Calculated properties

titanium ruthenium oxide (TiRuO4) (P-421m) by r2SCAN+U -> largest atomic moment 0.98 μB, magnetisation 0.00 T, lead of parallel spins over the best other order -156 meV per magnetic atom
W6Fe6C (Fd-3m) by r2SCAN meta-GGA -> largest atomic moment 2.59 μB, magnetisation 0.98 T, size of the spin polarisation at Fermi level 17 %, lead of parallel spins over the best other order 104 meV per magnetic atom
barium strontium iron nitride (BaSr2Fe2N4) (P-1) by r2SCAN meta-GGA -> largest atomic moment 1.74 μB, magnetisation 0.00 T, lead of parallel spins over the best other order -252.9 meV per magnetic atom
nickel scandium rhodium oxide (NiScRhO5) (Cc) by r2SCAN+U -> largest atomic moment 1.53 μB, magnetisation 0.00 T, lead of parallel spins over the best other order -48 meV per magnetic atom
tin tungsten sulfide (Sn11WS24) (R-3) by HSE06+D3 -> largest atomic moment 1.03 μB, magnetisation 0.00 T
intermetallic Mn8Co (I4/mmm) by r2SCAN meta-GGA -> largest atomic moment 3.82 μB, magnetisation 0.00 T, size of the spin polarisation at Fermi level 0.00 %
LiCa2FeN2 (P42/mnm) by r2SCAN meta-GGA -> largest atomic moment 2.42 μB, magnetisation 0.00 T, lead of parallel spins over the best other order -1 meV per magnetic atom
Ca2Cu3Mn3O24Tc6Ti2 (R-3) by r2SCAN+U -> largest atomic moment 4.07 μB, magnetisation 0.33 T, lead of parallel spins over the best other order -150 meV per magnetic atom
scandium vanadium oxide (ScV2O6) (Cm) by r2SCAN+U -> largest atomic moment 0.70 μB, magnetisation 0.12 T, lead of parallel spins over the best other order 2 meV per magnetic atom
HfFe4As2 (P42/mnm) by r2SCAN meta-GGA -> largest atomic moment 2.59 μB, magnetisation 1.16 T, size of the spin polarisation at Fermi level 58 %, lead of parallel spins over the best other order 57.1 meV per magnetic atom
Cu2Au2TiO4 (P21) by r2SCAN+U -> largest atomic moment 0.58 μB, magnetisation 0.00 T, size of the spin polarisation at Fermi level 34 %, lead of parallel spins over the best other order -53 meV per magnetic atom
lead manganese oxide (Pb2MnO4) (P-421c) by r2SCAN+U -> largest atomic moment 2.61 μB, magnetisation 0.00 T, lead of parallel spins over the best other order -1 meV per magnetic atom
lanthanum molybdenum oxide (LaMoO3) (Pnma) by r2SCAN+U -> largest atomic moment 1.67 μB, magnetisation 0.00 T, lead of parallel spins over the best other order -89 meV per magnetic atom
barium iron titanium oxide (Ba3Fe2TiO8) (P4/mmm) by r2SCAN+U -> largest atomic moment 3.75 μB, magnetisation 0.00 T, lead of parallel spins over the best other order -201 meV per magnetic atom
Zr3Ti2Si3 (P63/mcm) by r2SCAN meta-GGA -> largest atomic moment 0.27 μB, magnetisation 0.00 T, size of the spin polarisation at Fermi level 0.00 %, lead of parallel spins over the best other order -5 meV per magnetic atom
calcium chromium niobium oxide (Ca2CrNbO6) (P21/c) by r2SCAN meta-GGA -> largest atomic moment 2.35 μB, magnetisation 0.00 T, lead of parallel spins over the best other order -18 meV per magnetic atom
FePd8 (I4/mmm) by r2SCAN meta-GGA -> largest atomic moment 3.60 μB, magnetisation 0.56 T, lead of parallel spins over the best other order 108 meV per magnetic atom
intermetallic Ti6PtZn (Pm-3) by r2SCAN meta-GGA -> largest atomic moment 0.36 μB, magnetisation 0.00 T, size of the spin polarisation at Fermi level 0.00 %, lead of parallel spins over the best other order -5 meV per magnetic atom
intermetallic LiNbFeAl (F-43m) by r2SCAN meta-GGA -> largest atomic moment 1.63 μB, magnetisation 0.21 T, size of the spin polarisation at Fermi level 100 %, lead of parallel spins over the best other order 14 meV per magnetic atom
K2Ni2(SO4)3 (P213) by r2SCAN+U (remark: the magnetic order is undecided) -> largest atomic moment 1.75 μB, magnetisation 0.00 T, lead of parallel spins over the best other order -2 meV per magnetic atom; vs experiment: ordered moment = 2.44 μB (cubic langbeinite, single crystal, for Ni, 0.7 K, pulsed-field magnetization up to 60 T)
thallium vanadium telluride (TlV2Te4) (C2/m) by r2SCAN+rVV10 (remark: the magnetic order is undecided) -> largest atomic moment 1.96 μB, magnetisation 0.00 T, size of the spin polarisation at Fermi level 0.00 %, lead of parallel spins over the best other order -5 meV per magnetic atom
B35 CoSn by r2SCAN meta-GGA -> largest atomic moment 1.11 μB, magnetisation 0.00 T, size of the spin polarisation at Fermi level 0.00 %, lead of parallel spins over the best other order -26.6 meV per magnetic atom
MgAl7Mo8O24 (P1) by r2SCAN+U (remark: the magnetic order is undecided) -> largest atomic moment 1.76 μB, magnetisation 0.02 T, lead of parallel spins over the best other order -55 meV per magnetic atom
YFeOs (P4122) by r2SCAN meta-GGA -> largest atomic moment 2.83 μB, magnetisation 0.56 T, size of the spin polarisation at Fermi level 1 %, lead of parallel spins over the best other order 53 meV per magnetic atom